Calculated properties

## InCa2NaCl8 (P2/m)
r2SCAN+rVV10 results
E_hull: 26 meV atom⁻¹
E_coh: 3.78 eV atom⁻¹
ρ: 2.66 g/cm3

## Al3CuLa2 (Cm)
DFT-r2SCAN results
remark: doubtful
room-temperature resistivity: 67.9 micro-ohm cm

## Bi(0001)/Nb2O5(100) stack
r2SCAN+rVV10 results
remark: this method failed a lab check: a work of adhesion's change between two substrates
ideal work of separation: 0.34 J/m²
Wad (capped at 2γ_metal): 0.34 J/m²
contact angle: 84 °

## Ca2MgWO6 (P21/c), W vacancy
DFT-HSE06 results
remark: further charges may be stable
transition level ε(4+/3+) measured from the VBM: 0.85 eV
transition level ε(4+/3+) measured down from the CBM: 3.99 eV
transition level ε(3+/2+) measured from the VBM: 0.97 eV
transition level ε(3+/2+) measured down from the CBM: 3.88 eV
transition level ε(2+/0) measured from the VBM: 2.33 eV
transition level ε(2+/0) measured down from the CBM: 2.52 eV

## Al5Ru7Nb2 (P2/m), neutral V_Ru center (site 1 of 4), 28-atom cell
DFT (LDA) results
remark: doubtful: the average over energy may be far from the value at the Fermi level itself, and can even change the other way
density of states within about 0.4 eV of the Fermi energy: 0.466 states/eV per atom

## InPt7Ge2 (I4/mmm)
DFT-r2SCAN results
DOS at the Fermi level (SOC included): 0.36 per eV per atom

## WNa4Se4S (P2_1/c)
DFT-r2SCAN results
ρ: 3.77 g/cm3
E_hull (compound itself excluded from the hull): 40 meV atom⁻¹
E_coh: 3.50 eV atom⁻¹

## BaLiSbS3 (Pbam)
DFT-HSE06 results
calculated bandgap energy: 2.76 eV

## Cu2YKP2 (P-3m1)
DFT-r2SCAN results
K 3p electron count per atom (filled states): 6.0
barycentre of the filled part of the K 3p band referenced to the Fermi energy: -15.20 eV
Y 4d electron count per atom (filled states): 2.1
Cu 3d electron count per atom (filled states): 9.7
barycentre of the filled part of the Cu 3d band referenced to the Fermi energy: -3.55 eV
P 3p electron count per atom (filled states): 4.3

## MoCa3O6 (C2/m)
PET-OMAD-S (machine-learned potential) results
GH: 50.93 GPa
polycrystalline Young's modulus (Hill): 134.1 GPa
Voigt-Reuss-Hill Poisson ratio ν_VRH: 0.317
longitudinal wave velocity of the polycrystalline aggregate: 6.859 km/s
isotropic aggregate VS: 3.554 km/s
Debye temperature ΘD from the average sound velocity: 505.6 K

## ScTe2 (Immm)
DFT-r2SCAN results
plasma frequency: 4.0 eV
⟨v_F²⟩^(1/2): 0.78 ×10⁶ m/s
spin-summed Fermi-level DOS: 0.28 per eV per atom
electron–phonon coupling constant λ: 0.45
transport electron-phonon coupling constant: 0.56
λtr-weighted median phonon energy: 12 meV

## NaAgF6 (R-3), +2% uniaxial strain along [1-100], other dimensions held
DFT-PBEsol results
static k value: 4.6

## InTi4MgN2 (P-6m2)
DFT-r2SCAN results
11 component of the elastic stiffness tensor in Voigt notation: 250 GPa
12 component of the elastic stiffness tensor in Voigt notation: 49.3 GPa
13 component of the elastic stiffness tensor in Voigt notation: 72.9 GPa
33 component of the elastic stiffness tensor in Voigt notation: 235 GPa
44 component of the elastic stiffness tensor in Voigt notation: 81.3 GPa

## ordered InSe0.75S0.25 (P6_3mc), free carriers (electrons)
HSE06+SOC results
thermopower at 900 K for a doping level of 1e+18 cm⁻³: -395 μV/K
thermopower at 900 K for a doping level of 1e+19 cm⁻³: -206 μV/K
thermopower at 900 K for a doping level of 1e+20 cm⁻³: -81 μV/K

## Mg2GaO5B (Pbam), at 300 K
DFT-r2SCAN results
third-order force as a percentage of the second-order force for classical thermal displacements: 13
percentage contribution of four-phonon processes to the scattering of heat-carrying phonons: 5
100 × κC/(κP + κC): 7

## Ir5Cr3 (I4/mmm), 193Ir nuclear gamma resonance (NGR) spectrum
DFT-r2SCAN results
⟨δ⟩ relative to Ir metal: 0.86 mm/s

## Cu2Sc (I4/mmm)
DFT-r2SCAN results
modulus of elasticity in shear: 46.8 GPa
Young modulus: 123 GPa
Poisson's ratio: 0.32
ρ: 6.42 g/cm3
modulus of hydrostatic compression: 112 GPa
universal elastic anisotropy index: 1.4

## Bi3Sr7O2 (I4/mmm)
r2SCAN+rVV10 results
modulus of elasticity in shear: 22 GPa
Young modulus: 55 GPa

## In5Zn (Cmmm)
DFT-PBEsol results
density of states within about 0.2 eV of the Fermi energy: 0.415 states/eV per atom

## Bi2Tl3SbTe6 (C2/m), 121Sb nuclear gamma resonance (NGR) spectrum
r2SCAN+rVV10 results
Sb Mössbauer isomer shift with respect to InSb: -6.77 mm/s

## Ga2Te2Se (Cc)
r2SCAN+rVV10 results
remark: without LO-TO splitting
highest optical phonon frequency at Γ: 244 cm⁻¹

## Rb3MnCr2Cl9 (P-3m1)
r2SCAN+U+rVV10 results
net magnetic moment μ: 0.87 μB per atom

## Pt2TiCaGe (I-4m2)
HISS results
remark: without LO-TO splitting
highest optical phonon frequency at Γ: 280 cm⁻¹

## Sr6PS2Br3 (C2/m)
r2SCAN+rVV10 results
bare conduction-electron plasma energy Ep: 3.47 eV
minimum Drude plasma frequency over polarization directions: 3.40 eV
lowest plasmon energy ħω_pl: 1.70 eV
above-plasmon transparency window width: 1.19 eV
solar absorptance of an opaque sample: 60 %
luminous transmittance of a 10 nm thick film: 94 %

## GaNiPdZr (F-43m)
DFT-r2SCAN results
average volume per atom: 15.3 A^3/atom

## KAlH4 (I41/a)
DFT-r2SCAN results
average volume per atom: 15.0 A^3/atom
experimental value: volume = 15.62 Å³/atom (diffraction)

## ordered ScAl0.5In0.5 (Fm-3m)
AM05 results
minimum optical phonon frequency ω_min at the Γ point (imaginary modes negative): 174.7 cm⁻¹

## Ag3Pd2Y2 (C2/m)
DFT-r2SCAN results
ε2^inter(3 eV): 11
ε2^inter(5 eV): 6.4

## Ga2Al2In3P7 (Imm2)
DFT-PBEsol results
length of lattice vector a: 3.977 Å
lattice constant b: 27.87 Å
cell length c: 5.634 Å
ρ: 4.013 g/cm3
avg. NN distance rNN: 2.401 Å

## Sr(BH4)2 (Pbcn)
r2SCAN shifted to the HSE06 gap results
refractive index along the a axis at 589 nm: 1.62
refractive index for 589 nm light polarised parallel to the b-axis: 1.63
refractive index nc at 589 nm: 1.64

## Ce4Si2O7S3 (I4_1/amd)
DFT-r2SCAN results
formation energy per atom: -3.15 eV atom⁻¹

## VCrIn2O6 (R3)
r2SCAN+U results
% change in a per 1% change in cell volume: 0.24
percent c-axis strain at 1% volumetric strain: 0.51